DFT results

We ran DFT-r2SCAN on rhombohedral ZnGa$_{4}$As$_{4}$S (space group R3m) and found that its most intense Raman peak is 273 cm-1, its % of total integrated Raman intensity in the dominant peak is 22, its scattering efficiency of the most intense Raman band is 1200 ×10⁻⁹ per cm per sr, its summed Raman efficiency ΣS_i (all peaks) is 5700 ×10⁻⁹ per cm per sr and its orientationally averaged clamped-ion permittivity is 10.08.
We ran DFT-r2SCAN on La3Ni4Al2 (space group C2/m) and found that its Al 3p orbital occupancy per atom is 2.3 and its occupied Al 3p band centre relative to E$_{F}$ is -2.47 eV.
When skutterudite iridium triarsenide is calculated with HSE06+SOC, the equilibrium electron-hole pair density of the undoped crystal at 600 K is 1.8e+16 cm⁻³ and the equilibrium electron-hole pair density of the undoped crystal at 900 K is 4.1e+17 cm⁻³.
When SrCaCu2 (space group Amm2) is calculated with DFT-PBEsol, the Poisson's ratio from the Hill-averaged bulk and shear moduli is 0.279, the polycrystalline P-wave velocity is 3.708 km/s, the speed of sound (shear waves, polycrystal) is 2.052 km/s and the Θ$_{D}$ (elastic) is 233.1 K.
We ran DFT-r2SCAN on tetragonal Pd$_{7}$SnSb$_{2}$As$_{2}$ (space group I4/mmm) and found that its Sb 5s orbital occupancy per atom is 1.8, its occupied Sb 5s band centre relative to E$_{F}$ is -9.21 eV, its Sb 5p orbital occupancy per atom is 3.1, its occupied Sb 5p band centre relative to E$_{F}$ is -3.20 eV, its As 4s orbital occupancy per atom is 1.7 and its occupied As 4s band centre relative to E$_{F}$ is -11.53 eV.
When rhombohedral La$_{3}$Mg$_{2}$Sb$_{3}$O$_{14}$ (space group R$\bar{3}$m) is calculated with DFT-r2SCAN, the bulk modulus B is 160 GPa.
When a neutral missing Ru atom in hexagonal TaRu$_{7}$ (space group P$\bar{6}$m2) (3j site at (0.5, 0.5, 0), Ru-rich conditions) is calculated with DFT-r2SCAN, the defect formation energy is 2.50 eV.
When tetragonal Ca$_{2}$NiH$_{6}$ (space group I4/mmm) is calculated with DFT-r2SCAN, the total magnetic moment per atom is 0.00 Bohr magnetons per atom.
We ran r2SCAN and r2SCAN+rVV10 on GaGeAsSe (space group P3m1) (remark: signs depend on the cell's orientation) and found that its linear electrooptic coefficient r33 (electronic only) is -1.67 pm/V, its linear electrooptic coefficient r51 (electronic only) is -1.21 pm/V, its linear electrooptic coefficient r13 (electronic only) is -0.91 pm/V and its linear electrooptic coefficient r22 (electronic only) is -0.69 pm/V.
When orthorhombic BaAg$_{2}$F$_{4}$ (space group Pnma) is calculated with DFT-r2SCAN, the calculated density is 6.31 g/cm3, the signed distance to the hull of all other phases (positive above) is 72 meV/atom and the atomization energy per atom is 4.00 eV per atom.
When Mo substituting for W in glassy W$_{25}$O$_{75}$ (mean of the individual site values) is calculated with DFT-HSE06 (remark: this method failed its lab check; a learned potential made the glass), the transition level ε(+/0) measured from the VBM is 0.88 eV, the transition level ε(+/0) measured down from the CBM is 2.89 eV, the transition level ε(0/-) measured from the VBM is 3.26 eV, the transition level ε(0/-) measured down from the CBM is 0.51 eV, the transition level ε(-/2-) measured from the VBM is 3.58 eV and the transition level ε(-/2-) measured down from the CBM is 0.19 eV.
When trigonal ordered W$_{0.5}$Mo$_{0.5}$O$_{3}$ (space group P3) is calculated with DFT-r2SCAN, the average volume per atom is 14.9 Å³ per atom.
When triclinic K$_{4}$MgW$_{3}$O$_{12}$ (space group P$\bar{1}$) is calculated with DFT-r2SCAN, the mean atoms-in-molecules (AIM) basin volume for K is 20.4 Å3, the mean atoms-in-molecules (AIM) basin volume for Mg is 5.0 Å3, the mean atoms-in-molecules (AIM) basin volume for W is 11.8 Å3 and the mean atoms-in-molecules (AIM) basin volume for O is 19.1 Å3.
We ran r2SCAN+rVV10 on monoclinic C$_{12}$H$_{19}$NO$_{4}$ (space group P2$_{1}$) and found that its bulk modulus B is 17 GPa.
When SnSb2Te4 (space group R-3m) (-0.75% uniaxial strain along [1-100]) is calculated with r2SCAN+rVV10, the cell parameter along the c axis is 42.21 Å, the calculated density is 6.351 g/cm3, the average nearest-neighbor distance is 3.055 Å, the distance from antimony to the closest atom in its first coordination shell is 2.999 Å, the maximum first-shell bond length around antimony is 3.188 Å and the average transverse strain is 0.258 %. Experiment gives unstrained SnSb2Te4 (R-3m) a = 4.296, c = 41.542 Å (powder X-ray diffraction at room temperature). Experiment gives unstrained SnSb2Te4 (trigonal, R-3m) a density of 6.493 g/cm³ (calculated from lattice parameters).
We ran DFT-r2SCAN on trigonal ordered GaP$_{0.5}$Sb$_{0.5}$ (space group P3m1) (+1% strain applied along the [1$\bar{1}$00] axis) and found that its a is 4.110 Å, its cell parameter along the c axis is 6.754 Å, its calculated density is 4.944 g/cm3, its average nearest-neighbor distance is 2.445 Å, its distance from phosphorus to the closest atom in its first coordination shell is 2.371 Å and its maximum first-shell bond length around phosphorus is 2.480 Å.
We ran r2SCAN+rVV10 on monoclinic copper hydroxyfluoride (space group P2$_{1}$/c) (temperature: 300 K) and found that its cubic anharmonic force as a percentage of the harmonic force at classical thermal displacements is 22, its percentage of the inverse lifetime of heat-carrying phonons due to four-phonon collisions is 11 and its off-diagonal contribution to lattice thermal conductivity in percent is 4.
We ran MACE-MPA-0 (machine-learned potential) on monoclinic Nb$_{2}$TiO$_{6}$ (space group C2/c) and found that its lowest q = 0 optical phonon frequency ν$_{opt}$ (minus sign if imaginary) is 66.00 cm-1.
We ran DFT-PBEsol on B substituting for C (site 6 of 8) in monoclinic TiSi$_{7}$C$_{8}$ (space group Cm) (1/16 substitution) (remark: doubtful) and found that its calculated largest energy gap near the Fermi level is 0.713 eV.
We ran r2SCAN shifted to the HSE06 gap on rhombohedral Bi$_{6}$IrO$_{12}$ (space group R$\bar{3}$) and found that its ordinary refractive index at 589 nm is 2.67 and its refractive index n$_{c}$ at 589 nm is 1.90.
We ran r2SCAN+rVV10 on monoclinic PtHf$_{2}$S$_{5}$ (space group C2/m) and found that its calculated E$_{g}$^dir is 1.12 eV.
We ran DFT-r2SCAN on Sc3Hf3TaN8 (space group R-3m) and found that its bare intraband plasma frequency ħω_p is 4.77 eV, its lowest plasmon energy is 1.79 eV, its width of the transparency window above the plasmon is 0.99 eV, its solar absorptance α$_{s}$ (opaque) is 54 %, its visible transmittance T$_{vis}$ at a film thickness of 10 nm is 90 % and its spectral width of the hyperbolic regime is 0.00 eV.
When orthorhombic VWN$_{3}$ (space group Pmc2$_{1}$) is calculated with DFT-r2SCAN, the average volume per atom is 9.7 Å³ per atom.
When YMn2GeC (space group No. 63) is calculated with DFT-r2SCAN (remark: metallic, and in good metals electrons carry most of the heat), the K/μ is 1.40, the longitudinal wave velocity is 5.52 km/s, the shear sound velocity is 3.34 km/s, the v$_{m}$ is 3.69 km/s, the θ$_{Debye}$ is 445 K and the κ$_{min}$ is 1.1 W/(m·K).
We ran DFT-r2SCAN on tetragonal La$_{2}$Pd$_{4}$AuGe$_{3}$ (space group P$\bar{4}$m2) and found that its calculated band gap with SOC is 0.00 eV.
When Cr$_{2}$AlC(0001)/Sc$_{2}$S$_{3}$(001) is calculated with r2SCAN+rVV10 (remark: this method failed a lab check: work of separation), the interface separation energy is 2.05 J m-2.
When Pb2BO3Br (space group P321) is calculated with mBEEF, the average volume per atom is 21.6 Å³ per atom.
We ran r2SCAN+rVV10 on tetragonal MgIn$_{2}$SnAs$_{4}$ (space group I$\bar{4}$2m) (temperature: 600 K) and found that its κ$_{L}$ is 5.5 W/(m·K), its κ$_{L}$ (isotopically pure) is 5.5 W/(m·K), its polycrystalline lattice thermal conductivity (100 nm grain size) is 2.7 W/(m·K), its phonon thermal diffusivity D$_{ph}$ is 3.8 mm²/s, its isochoric volumetric heat capacity is 1.47 MJ/(m³ K) and its heat-capacity-weighted anharmonic linewidth (% of frequency) is 2.2.
We ran r2SCAN+D4 on InGaAl4N3P3 (space group Cm) (+1.5% uniaxial strain along [100]) and found that its average volume per atom is 15.8 Å³ per atom.
We ran DFT-r2SCAN on trigonal CaMgBe$_{4}$P$_{4}$ (space group P$\bar{3}$m1) and found that its average volume per atom is 15.1 Å³ per atom.
We ran DFT-r2SCAN on cubic Nd$_{4}$MgRu (space group F$\bar{4}$3m) and found that its number of electrons per f.u. not assigned to any atom is 0.03.
When La3AuGeS7 (space group P63) is calculated with DFT-r2SCAN, the occupied Ge 4s band center relative to the valence band maximum is -10.03 eV, the Ge 4p orbital occupancy per atom is 2.2, the S 3p orbital occupancy per atom is 4.7 and the occupied S 3p band center relative to the valence band maximum is -2.30 eV.